DFT results

Compound	Symmetry	Case	expt.	Functional	Mean atomic volume [A^3/atom]
ε-NTa	P-62m	biaxial ε_∥ = +1.6%, (0001) plane	unstrained NTa (P-62m): volume 11.34 Å³/atom (diffraction)	DFT-PBEsol	11.5
trigonal ClEu2H3	P-3m1	-	-	DFT-r2SCAN	15.8
Ni3Ag	C2/m	-	-	DFT-r2SCAN	12.3
rhombohedral BBe2F2O3Rb	R32	-	volume 12.53 Å³/atom (293 K, diffraction)	PET-MAD-S 1.6 (machine-learned potential)	12.5
rhombohedral AsLuO3	R3m	-	-	PBEsol0+SOC	16.1
monoclinic B2HfO5	P21/c	-	-	LAK	8.6
CoCuW2P4	P-3m1	-	-	r2SCAN+rVV10	13.6
AgZn2AlS4	Pmn21	-	-	HSE06+D3	19.9
Be3PbS4	P-43m	-	-	DFT-r2SCAN	19.0
Pt5ZnP	P4/mmm	at 10 GPa	-	PET-OMAD-S (machine-learned potential)	14.2
Al2WCN2	R3m	-	-	DFT-r2SCAN	10.6
orthorhombic BaIS	Immm	-	-	PET-MAD-S 1.6 (machine-learned potential)	40.0
triclinic Cd2P3PbSbSn	P1	-	-	PET-MAD-S 1.6 (machine-learned potential)	28.3
tetragonal Pt-Cu-Zn compound Pt3CuZn2	P4/mmm	-	-	DFT-r2SCAN	13.9
PbZnInCl5	C2/c	-	-	r2SCAN+rVV10	30.0
orthorhombic Ti-Ir-Zn compound TiIrZn2	Pmmn	-	-	DFT-r2SCAN	14.2
rhombohedral hafnium tin sulfide HfSn2S6	R-3	-	-	rVV10	23.6
triclinic Ge4Pb3Si4Sn	P1	-	-	DFT-PBEsol	26.4
orthorhombic Ba-In-Sn compound Ba3In2Sn3	Cmcm	-	-	DFT-r2SCAN	35.1
rhombohedral GeS3Sb	R3m	-	-	SCAN+rVV10	21.8
trigonal potassium lithium cadmium sulfide KLiCdS2	P3m1	-	-	DFT-r2SCAN	23.3
monoclinic Cd8Cu16PbS24Si7Te8	Cm	-	-	r2SCANh	21.5
rhombohedral ClCuLaP	R-3m	-	-	r2SCAN+rVV10	22.7
orthorhombic uranium ruthenium boride URuB4	Cmmm	uniaxial [001] strain of +2%	-	MACE-MPA-0 (machine-learned potential)	10.2
tetragonal V-Ru-Ga compound V5RuGa2	P-4m2	-	-	DFT-HSE06	13.2
cubic magnesium oxide MgO	Pm-3m	pressurized to 12 GPa	MgO (Fm-3m) at ambient pressure: volume 9.34 Å³/atom (diffraction)	WC	8.6
rhombohedral beryllium manganese oxide BeMn3O6	R3	-	-	PET-OMat-S (machine-learned potential)	10.3
RbCaRhF6	F-43m	-	-	WC	14.0
HfScCu	P4/mmm	-	-	r2SCAN+rVV10	18.7
tetragonal KOSbSr2	P4/mmm	-	-	MACE-MPA-0 (machine-learned potential)	27.4
SmZnGa	P63/mmc	-	-	DFT-r2SCAN	21.1
monoclinic magnesium vanadium oxide Mg2V3O8	C2/m	-	-	r2SCAN+U	10.6